First-principles data

When YNiO3 (Pnma) is calculated with r2SCAN, the shear modulus G is 89 GPa and the Young's modulus E is 233 GPa.
We ran r2SCAN on Mn2 Rh1 (I4/mmm, No. 139) and found that its shear modulus G is 72 GPa and its Young's modulus E is 184 GPa.
When Al2 Ga2 Zn3 (P-1, No. 2) is calculated with r2SCAN, the shear modulus G is 17.3 GPa, the Young's modulus E is 47.9 GPa, the Poisson ratio (ν) is 0.39, the mass density is 5.47 g/cc, the bulk modulus (K) is 69.7 GPa and the universal anisotropy index A^U is 9.8.
We ran r2SCAN+U on Fe1 O7 Ru1 Sr3 (I4mm, No. 107) and found that its shear modulus G is 69.6 GPa, its Young's modulus E is 176 GPa, its Poisson ratio (ν) is 0.27, its mass density is 5.59 g/cc, its bulk modulus (K) is 121 GPa and its universal anisotropy index A^U is 0.26.
When S4 Ti1 Zr1 (P-3m1, No. 164) is calculated with r2SCAN+rVV10, the shear modulus G is 27.6 GPa, the Young's modulus E is 67.0 GPa, the Poisson ratio (ν) is 0.22, the mass density is 3.51 g/cc, the bulk modulus (K) is 31.1 GPa and the universal anisotropy index A^U is 4.3.
We ran r2SCAN on Ge2 In3 La2 (C2/m, No. 12) and found that its shear modulus G is 37.4 GPa, its Young's modulus E is 93.2 GPa, its Poisson ratio (ν) is 0.25, its mass density is 7.10 g/cc, its bulk modulus (K) is 61.1 GPa and its universal anisotropy index A^U is 0.34.
We ran r2SCAN on ScFe2Si2 (I4/mmm) and found that its shear modulus G is 63 GPa and its Young's modulus E is 163 GPa.
We ran r2SCAN on CaNiCo2O6 (P63/m) and found that its shear modulus G is 65 GPa and its Young's modulus E is 167 GPa.
When B1 Rh6 Ti2 (Fm-3m, No. 225) is calculated with r2SCAN, the shear modulus G is 121 GPa, the Young's modulus E is 312 GPa, the Poisson ratio (ν) is 0.29, the mass density is 10 g/cc, the bulk modulus (K) is 251 GPa and the universal anisotropy index A^U is 0.04.
When TmCr4Al8 (I4/mmm) is calculated with r2SCAN, the shear modulus G is 87 GPa and the Young's modulus E is 201 GPa.
When Ca1 P3 Rh6 Si1 (P-6m2, No. 187) is calculated with r2SCAN, the shear modulus G is 70.8 GPa, the Young's modulus E is 191 GPa, the Poisson ratio (ν) is 0.35, the mass density is 8.31 g/cc, the bulk modulus (K) is 212 GPa and the universal anisotropy index A^U is 0.72.
We ran r2SCAN on As4 Mg1 Rh6 (P-6m2, No. 187) and found that its shear modulus G is 56.7 GPa, its Young's modulus E is 155 GPa, its Poisson ratio (ν) is 0.37, its mass density is 9.37 g/cc, its bulk modulus (K) is 190 GPa and its universal anisotropy index A^U is 0.16.
When Ge3 S2 Se1 Y6 (C2/m, No. 12) is calculated with r2SCAN, the shear modulus G is 47.7 GPa, the Young's modulus E is 118 GPa, the Poisson ratio (ν) is 0.23, the mass density is 5.13 g/cc, the bulk modulus (K) is 73.1 GPa and the universal anisotropy index A^U is 0.48.
When Ge1 O6 Te1 Tl2 (R3, No. 146) is calculated with r2SCAN+rVV10, the shear modulus G is 29 GPa and the Young's modulus E is 70 GPa.
We ran r2SCAN on Cr8 Cu3 Ni1 S16 (R3m, No. 160) and found that its shear modulus G is 36.7 GPa, its Young's modulus E is 97.5 GPa, its Poisson ratio (ν) is 0.33, its mass density is 4.12 g/cc, its bulk modulus (K) is 94.0 GPa and its universal anisotropy index A^U is 0.16.
When C2H7N4O5PZn (P21/c, No. 14) is calculated with r2SCAN+rVV10, the shear modulus G is 16.0 GPa, the Young's modulus E is 42.0 GPa, the Poisson ratio (ν) is 0.32, the mass density is 2.51 g/cc, the bulk modulus (K) is 36.7 GPa and the universal anisotropy index A^U is 1.1.
When CaRh3SnSi (P-6m2) is calculated with r2SCAN, the shear modulus G is 62.0 GPa, the Young's modulus E is 162 GPa, the Poisson ratio (ν) is 0.31, the mass density is 7.59 g/cc, the bulk modulus (K) is 133 GPa and the universal anisotropy index A^U is 0.28.
We ran r2SCAN+rVV10 on Cu1 Ga3 P2 Se2 (P-4m2, No. 115) and found that its shear modulus G is 42 GPa and its Young's modulus E is 108 GPa.
When C8H12CaN2O8 (P21/c, No. 14) is calculated with r2SCAN+rVV10, the shear modulus G is 15.7 GPa, the Young's modulus E is 40.6 GPa, the Poisson ratio (ν) is 0.30, the mass density is 1.87 g/cc, the bulk modulus (K) is 31.8 GPa and the universal anisotropy index A^U is 1.5.
When Mg2ScNbO6 (R3) is calculated with r2SCAN, the shear modulus G is 89.3 GPa, the Young's modulus E is 228 GPa, the Poisson ratio (ν) is 0.27, the mass density is 4.28 g/cc, the bulk modulus (K) is 168 GPa and the universal anisotropy index A^U is 0.11.
When L10 CrPt is calculated with r2SCAN, the shear modulus G is 130 GPa and the Young's modulus E is 319 GPa.
When Zr3NbSn2C2 (P3m1) is calculated with r2SCAN, the shear modulus G is 80.9 GPa, the Young's modulus E is 204 GPa, the Poisson ratio (ν) is 0.26, the mass density is 7.48 g/cc, the bulk modulus (K) is 143 GPa and the universal anisotropy index A^U is 0.18.
When C10H10Ag3N3O12S2 (Pc, No. 7) is calculated with r2SCAN+rVV10, the shear modulus G is 9.5 GPa, the Young's modulus E is 25.7 GPa, the Poisson ratio (ν) is 0.35, the mass density is 2.96 g/cc, the bulk modulus (K) is 25.2 GPa and the universal anisotropy index A^U is 1.6.
When KOH·4H2O (P21/c, No. 14) is calculated with r2SCAN+rVV10, the shear modulus G is 7.5 GPa, the Young's modulus E is 20.2 GPa, the Poisson ratio (ν) is 0.34, the mass density is 1.62 g/cc, the bulk modulus (K) is 20.3 GPa and the universal anisotropy index A^U is 0.82.
We ran r2SCAN on Ir1 Mo1 Ta2 (Fm-3m, No. 225) and found that its shear modulus G is 122 GPa, its Young's modulus E is 318 GPa, its Poisson ratio (ν) is 0.30, its mass density is 16.6 g/cc, its bulk modulus (K) is 271 GPa and its universal anisotropy index A^U is 0.00.
When Ba1 Pb1 Rh1 (Pnma, No. 62) is calculated with r2SCAN+rVV10, the shear modulus G is 13 GPa and the Young's modulus E is 38 GPa.
When Mo5 Nb2 Ti1 (I4/mmm, No. 139) is calculated with r2SCAN, the shear modulus G is 74.2 GPa, the Young's modulus E is 201 GPa, the Poisson ratio (ν) is 0.35, the mass density is 9.19 g/cc, the bulk modulus (K) is 228 GPa and the universal anisotropy index A^U is 0.80.
We ran r2SCAN on ZnSe (zinc(II) selenide) (P42/mnm, No. 136) and found that its shear modulus G is 10.8 GPa, its Young's modulus E is 30.5 GPa, its Poisson ratio (ν) is 0.41, its mass density is 5.01 g/cc, its bulk modulus (K) is 56.5 GPa and its universal anisotropy index A^U is 32. Experiment gives ZnSe (F-43m) a shear modulus of 28.5 GPa (polycrystal), a Young's modulus of 70.3 GPa (polycrystal, CVD material) and a bulk modulus of 64.9 GPa (polycrystal, ultrasonic pulse-echo overlap). Experiment gives ZnSe (zinc blende, F-43m) a Poisson's ratio of 0.28. Experiment gives ZnSe (zincblende, F-43m) a density of 5.262 g/cm³.
When LaScPd (Amm2) is calculated with r2SCAN, the shear modulus G is 9 GPa and the Young's modulus E is 26 GPa.
When Cd(OH)Cl (cadmium chloride hydroxide) (P63mc, No. 186) is calculated with r2SCAN+D4, the shear modulus G is 18 GPa and the Young's modulus E is 48 GPa.
When Hf2 O1 (Pnnm, No. 58) is calculated with r2SCAN, the shear modulus G is 119 GPa, the Young's modulus E is 293 GPa, the Poisson ratio (ν) is 0.23, the mass density is 13.5 g/cc, the bulk modulus (K) is 183 GPa and the universal anisotropy index A^U is 0.01.
When Cu2Te3 (R-3m) is calculated with r2SCAN+rVV10, the shear modulus G is 15.9 GPa, the Young's modulus E is 44.1 GPa, the Poisson ratio (ν) is 0.39, the mass density is 7.66 g/cc, the bulk modulus (K) is 65.1 GPa and the universal anisotropy index A^U is 3.7.